Calculated properties

Crystal	Space group	Case	measured	Functional	V/N [Å³ per atom]
Ga2Al2As3Sb	Cmm2	-	-	MACE-MPA-0 (machine-learned potential)	25.0
triclinic C$_{11}$H$_{11}$NO$_4$S	P$\bar{1}$	-	-	r2SCAN+rVV10	9.4
rhombohedral In$_4$S$_3$SeTe$_2$	R3m	-	-	HSE06+D3(BJ)	24.3
tetragonal HfTaSi$_2$	P4/mmm	-	-	r2SCAN	16.1
monoclinic Cu$_2$ZnGeTe$_4$	Pc	-	-	HSE06	27.6
cubic Ba$_2$TbSbO$_6$	Fm$\bar{3}$m	-	volume 15.09 Å³/atom (diffraction)	r2SCAN	15.1
orthorhombic PrMgSn	Pnma	-	-	r2SCAN	27.4
triclinic C$_{24}$H$_{12}$Cl$_4$N$_4$O$_2$S$_8$	P$\bar{1}$	pressurized to 1 GPa	C24H12Cl4N4O2S8 (P-1) at ambient pressure: volume 13.26 Å³/atom (293 K, diffraction)	r2SCAN+D3(BJ)	12.0
trigonal CuAu$_2$Zn$_3$	P$\bar{3}$m1	-	-	r2SCAN	14.7
hexagonal FrLuO$_2$	P6$_3$/mmc	-	-	r2SCAN	18.4
orthorhombic Be$_8$Ta$_3$Ti	Fmmm	-	-	HISS	11.2
monoclinic ReMo$_2$WB$_8$	Pm	-	-	PBEsol	9.0
tetragonal Ag$_2$SiP$_2$	I$\bar{4}$2d	-	-	r2SCAN	18.4
willemite-II Si$_3$N$_4$	-	biaxially strained by +1% in the (001) plane	unstrained Si3N4 (P63/m): volume 10.39 Å³/atom (150 K, diffraction)	PBEsol	9.7
Ru2NiAl3	P-3m1	at 5 GPa	-	PBEsol	12.4
orthorhombic Na2Cu(OH)4 (sodium tetrahydroxocuprate)	Pna2_1	-	volume 9.28 Å³/atom (diffraction)	r2SCAN+U	9.0
triclinic Be$_2$Sn$_2$P$_3$Sb	P1	-	-	r2SCAN	21.7
orthorhombic AgAuO$_2$	Pmna	-	-	r2SCAN	14.7
tetragonal LaAsO$_4$	I4$_1$/amd	biaxially strained by -3% in the (001) plane	-	HSE06	14.4
tetragonal Ta$_3$VMo$_2$	P4/mmm	-	-	r2SCAN	16.5
CsCl-type RbI	-	-	RbI (Fm-3m): volume 49.21 Å³/atom (diffraction)	r2SCAN+rVV10	41.7
orthorhombic CoRhGe$_2$	Pmc2$_1$	-	-	r2SCAN	14.0
monoclinic CoInTaS$_3$	P2$_1$/m	-	-	r2SCAN	20.3
monoclinic ZnGeO$_3$	C2/m	-	-	PET-OMat-S (machine-learned potential)	11.0
trigonal GaSiAsS	P3m1	-	-	r2SCAN+rVV10	22.4
Cs2TiSe3	Cmcm	+2% biaxial strain in the (010) plane	-	SG4	34.8
monoclinic Na$_2$CaPuO$_4$	P2/m	-	-	r2SCAN	14.0
Ag2LaSi2	P4/mmm	-	Ag2LaSi2 (I4/mmm): volume 19.63 Å³/atom (diffraction)	SCAN+rVV10	19.4
orthorhombic SnO	Cmce	-	SnO (P4/nmm): volume 17.48 Å³/atom (diffraction)	rev-vdW-DF2	18.1
Zn4TeSSe2	Cm	-2.4% uniaxial strain along [010]	-	Stillinger-Weber (force field)	23.4
tetragonal MoRh	P4/mmm	-	-	PBEsol	14.3
orthorhombic TiMo$_2$	Cmcm	-	-	PET-OMAD-S (machine-learned potential)	15.3